First-principles data

r2SCAN+rVV10 predicts that TlLa5Te4 in I4/m has an average imaginary part of the interband relative permittivity (800–2500 nm) of 15. r2SCAN with HSE06 band edges predicts that P on S's site in In6S7 in P21/m (site 2e at 0.24 0.25 0.23, in the growth that favours it most) (remark: further charges may be stable) has a defect formation energy E^f for a mid-gap Fermi level of 0.59 eV. DFT (r2SCAN) predicts that Na2PtH4 in I4/mmm (at 300 K) has a lattice thermal conductivity of 3.5 W m-1 K-1, a κL (isotopically pure) of 3.5 W m-1 K-1, a polycrystalline lattice thermal conductivity (100 nm grain size) of 2.8 W m-1 K-1, a lattice component of thermal diffusivity of 1.9 mm²/s, a CV of 1.87 MJ/(m³ K) and a heat-capacity-weighted phonon–phonon linewidth in per cent of frequency of 7.2. hybrid DFT (HSE06) predicts that Ga2Al4O9 in P-3c1 has a computed min. direct gap of 6.68 eV and a computed Eg (with SOC) of 6.63 eV. hybrid DFT (HSE06) predicts that Hf2ON2 in C2/c has a computed band gap of 3.37 eV. BEEF-vdW predicts that TlO3Cl in R3m (remark: doubtful: it relaxed to a cell whose proportions differ from the given one's by over 8%) has a volume per atom of 20.1 Å³/atom. r2SCAN+rVV10 gives tetragonal MoSi2(110) deposited on orthorhombic SrBi2Ta2O9(100) a shortest interatomic distance across the interface of 1.71 Å and an interface dipole Δ of -0.145 eV. DFT (r2SCAN) gives Zr6VTe2 in P-62m a largest sphere-integrated spin magnetic moment of 1.47 Bohr magnetons. DFT (r2SCAN) predicts that Al(SeO4)F in C2/c (remark: without LO-TO splitting) has a highest optical phonon frequency at Γ of 971 1/cm. hybrid DFT (HSE06) predicts that ordered Zn0.25Cd0.75S0.25Se0.5Te0.25 in Amm2 (remark: doubtful: it includes the strain energy of another functional's geometry) has an enthalpy of mixing ΔH_mix from the Amm2 end members Cd4SSe2Te and Zn4SSe2Te of 41.61 meV atom⁻¹. r2SCAN + SOC gives mobile holes (h⁺) in RbSbO2 in C2/c a Seebeck coefficient S at T = 300 K and doping concentration 1e+18 cm⁻³ of 733 μV/K, a Seebeck coefficient S at T = 300 K and doping concentration 1e+19 cm⁻³ of 535 μV/K, a Seebeck coefficient S at T = 300 K and doping concentration 1e+20 cm⁻³ of 337 μV/K and a Seebeck coefficient S at T = 300 K and doping concentration 1e+21 cm⁻³ of 144 μV/K. r2SCAN + SOC gives BiAsS3 in Pnma (remark: The undoped crystal's own electrons and holes change the coefficient by 10 μV/K or more up to 10¹⁹ per cm³ at 900 K, and the second set's often at heavier doping and lower temperature too. Those values hang on the gap, and on giving electrons and holes the same relaxation time. r2SCAN usually makes a gap too narrow. HSE06 gives these bands a gap of 1.29 eV) a Seebeck coefficient α at 600 K without doping of -453 μV/K and a Seebeck coefficient α at 900 K without doping of -292 μV/K. hybrid DFT (HSE06) predicts that the (110) surface of C12H12F4O8Zn in P-1 (ending in H over H3O3, from the bulk band edges) has a surface ionization potential (IP) of 6.82 eV. hybrid DFT (HSE06) predicts that CaTiNb2O8 in I-4m2 (on the lattice of CaZrNb2O8) has a ⟨dNN⟩ of 1.910 Å and an average Ti-site bond length (8 nearest neighbors) of 2.221 Å. DFT (r2SCAN) gives Ru3Pt2 in R3m a volume per atom of 14.2 Å³/atom. DFT (r2SCAN) predicts that Mg6Ag5Au in Cmmm has an enthalpy of formation of -0.28 eV per atom. r2SCAN+rVV10 gives amorphous Sb53Te26Se21 (remark: a learned potential made the glass; its conductivities tend to be high) a Cahill-Pohl minimum thermal conductivity at 300 K of 0.25 W m-1 K-1, a Cahill-Pohl minimum thermal conductivity at high temperature of 0.25 W m-1 K-1, a P-wave velocity VP of 2.28 km/s and a vT of 1.19 km/s. Measurements on Li2O2 (P63/mmc) find an optical gap of 3.0 eV (powder, 295 K, UV/Vis diffuse reflectance). hybrid DFT (HSE06) gives hexagonal Li2O2 in P63/mmc a computed min. direct gap of 4.44 eV and a computed Eg (with SOC) of 4.43 eV. HSE06 + SOC gives electrons in SrAg2GeSeS3 in P1 a Seebeck coefficient S at T = 300 K and doping concentration 1e+18 cm⁻³ of -320 μV/K, a Seebeck coefficient S at T = 300 K and doping concentration 1e+19 cm⁻³ of -141 μV/K and a Seebeck coefficient S at T = 300 K and doping concentration 1e+20 cm⁻³ of -57 μV/K. DFT (r2SCAN) predicts that HfPd7Sb2 in I4/mmm has a g(EF) of 0.31 per eV per atom. DFT (r2SCAN) predicts that Sc3CoAl3Sn2 in P-62m has an absorption cross section per unit volume of a small sphere in water from 400 to 700 nm of 11 μm²/μm³ and an absorption cross section per unit volume of a small sphere in water from 700 to 1350 nm of 3.9 μm²/μm³. hybrid DFT (HSE06) gives C incorporated on the O sublattice in La4SiO8 in Pnma (site 4c at 0.34 0.25 0.76) (remark: further charges may be stable) a (-/2-) double acceptor level above the valence band of 3.55 eV and a (-/2-) double acceptor level below the conduction band of 2.15 eV. DFT (r2SCAN) gives CeSn3 in Pm-3m a magnetic moment per atom of 0.26 μB per atom. r2SCAN+rVV10 gives TlPdScCl6 in P312 a hull distance of 59 meV atom⁻¹, an E_coh of 3.68 eV per atom, a ρ_calc of 3.74 g cm⁻³ and a formation energy with SOC of -1.560 eV per atom.